Simulation summary

[r2SCAN] Ge6SeTe5 (space group Cm), +2% biaxial strain in the (001) plane, other dimensions held: direction-averaged hole mass mh (harmonic mean) = 0.257 mₑ, strain energy per atom = 4.575 meV/atom, mean in-plane stress (negative in compression) = 1.375 GPa
[r²SCAN+D3] Hg2As3Br (space group No. 15): average volume per atom = 25.5 Å³ per atom
[PBEsol] NbTaZr2N4 (space group No. 187): minimum optical phonon frequency ω_min at the Γ point (imaginary modes negative) = 97.52 cm-1, phonon-limited in-plane resistivity ρab at 300 K = 31.48 μΩ-cm, ρc (phonon-limited, 300 K) = 16.77 μΩ-cm, dimensionless electron–phonon coupling λel-ph = 0.427, electronic mean free path at T = 300 K = 6.043 nm
[r2SCAN] hcp Zn (space group P63/mmc) (remark: without LO-TO splitting): highest phonon wavenumber at q = 0 (without LO–TO splitting) = 129 cm-1 [experiment: highest zone-centre phonon 4.57 THz (hcp, 80 K, Γ3+ mode)]
[rVV10] cubic perovskite CaHfO3 (space group Pm-3m) (remark: doubtful): direction-averaged hole mass mh (harmonic mean) = 1.287 mₑ
[LDA] hcp Ti, +0.75% uniaxial strain along [0001]: DOS within ~0.2 eV of EF = 1.066 states/eV per atom, average Fermi velocity = 2.764 10⁵ m/s, strain energy per atom = 0.442 meV/atom, uniaxial stress σ (positive in tension) = 0.984 GPa
[PBEsol] ordered K0.75Na0.25I (space group No. 221): average volume per atom = 40.5 Å³ per atom
[spin-polarised G₀W₀@r²SCAN (with PBE+U's spin-orbit coupling added)] Ruddlesden-Popper MnSr2O4, start: r²SCAN: G0W0 quasiparticle band gap including spin-orbit coupling (r2SCAN starting point) = 2.56 eV, exchange splitting of the conduction band edge from G0W0 on top of r2SCAN including spin-orbit coupling = 0.00 eV, onset of unoccupied d states measured from the conduction band bottom (G0W0+SOC, r2SCAN starting point) = 0.00 eV
[HSE06] LiBTe2 (space group No. 122): calculated minimum direct energy gap = 1.85 eV
[PBE] LuLaO3(11-20) surface (space group No. 156), 3.8 Å film: calculated bandgap energy = 2.92 eV [experiment: bulk LuLaO3 (perovskite, Pnma): optical gap 5.6 eV]
[r²SCAN+U] FeNa2O3 (space group No. 15): theoretical density = 3.21 g/cm³
[PBEsol] TaMn6Al3As3 (space group P-6m2), -3.6% biaxial strain in the (0001) plane, other dimensions held: calculated bandgap energy = 0.00 eV
[r2SCAN] Na11Te4F3 (space group No. 44): theoretical density = 3.09 g/cm³, energy above the convex hull of competing phases = 102 meV/atom, E_coh per atom = 2.94 eV per atom
[PBE] ZnSrB2O5 (space group No. 7): theoretical density = 3.59 g/cm³, energy above the convex hull of competing phases = 42 meV/atom, E_coh per atom = 5.81 eV per atom
[rev-vdW-DF2] PtSSe (space group No. 156), two-dimensional crystal, 3 layers (remark: doubtful): CBM depth below vacuum = 4.56 eV
[r2SCAN] CaLiH3 (space group No. 221): average volume per atom = 9.4 Å³ per atom
[GW (G₀W₀@PBEsol)] wurtzite AlN (space group P63mc), -2.25% uniaxial strain along [11-20], other dimensions held: calculated min. direct gap = 6.047 eV [experiment: unstrained AlN (hexagonal, P63mc): band gap 6.0 eV]
[PBEsol] luzonite Cu3AsS4: minimum optical phonon frequency ω_min at the Γ point (imaginary modes negative) = 77.30 cm-1
[r2SCAN] CuBr2 (space group No. 12): theoretical density = 4.53 g/cm³, E_coh per atom = 2.63 eV per atom [experiment: density 4.77 g/cm³ (monoclinic), cohesive energy 2.27 eV per atom (heats of formation)]
[r2SCAN] Zn2Pu (space group No. 227): max. atomic moment = 5.19 μB, magnetization = 0.00 T, abs(P(EF)) = 0.0 %, E(lowest non-FM order) − E(FM) = -52 meV per magnetic atom
[PBE+U] tetragonal TiBaO3 (space group No. 99) (remark: doubtful): average volume per atom = 13.4 Å³ per atom [experiment: volume 12.86 Å³/atom (diffraction)]
[GW (G₀W₀@PBE)] hexagonal LiO, at 3 GPa: calculated min. direct gap = 5.396 eV [experiment: LiO (P63/mmc) at ambient pressure: optical gap 3.0 eV (powder, 295 K, UV/Vis diffuse reflectance)]
[LDA (VWN)] half-Heusler SnAuY(110) surface, 11.7 Å film (remark: doubtful: it includes the strain energy of another functional's geometry): E_surf = 1.51 J m-2
[PBEsol] smithsonite (ZnCO3) (space group No. 167): C13 = 81.99 GPa, C33 = 156.2 GPa, C44 = 43.39 GPa, Poisson's ratio (Voigt–Reuss–Hill average) = 0.315, speed of sound (longitudinal, polycrystalline) = 6.782 km s⁻¹, polycrystalline shear wave velocity = 3.522 km s⁻¹